## rhombohedral Cu2 Ga1 O4 Sc1 (R-3m), 2 + 2 superlattice
MACE-MPA-0 (machine-learned potential) results
V/N: 12 Å³ per atom

## tetragonal Ag1 Zr2 (I4/mmm), +0.75% biaxial strain in the (001) plane
PET-OMat-S (machine-learned potential) results
lowest zone-center optical phonon frequency (negative if imaginary): 109.0 cm⁻¹

## tetragonal Cr5 F24 Li6 Na4 (I41/a)
r²SCAN+U results
enthalpy of formation: -3.1 eV per atom

## monoclinic Co1 Mg1 O6 Sm2 (P21/c)
r²SCAN+U results
remark: 4f moments left out
total magnetic moment per atom: 0.0 μ_B/atom

## cubic cesium hexachlorogermanate (Fm-3m)
PBEsol results
bulk modulus K: 12 GPa

## cooperite (platinum(II) sulfide), -0.75% uniaxial strain along [001]
PBEsol results
second-order elastic constant C33: 330.3 GPa
second-order elastic constant C44: 25.89 GPa
strain-induced change in total energy: 0.597 meV atom⁻¹
stress along the uniaxial loading direction (positive for tension): -1.380 GPa
VRH Poisson's ratio: 0.399
v_L (polycrystal): 4.360 km/s

## MgAl4 (P-1)
PBE results
electronic DOS in a window of about ±0.2 eV centered on the Fermi energy: 0.380 states/eV per atom

## NaInSe2 (R-3m)
PET-OMAD-S (machine-learned potential) results
V/N: 24 Å³ per atom
observed: volume 23.79 Å³/atom (diffraction)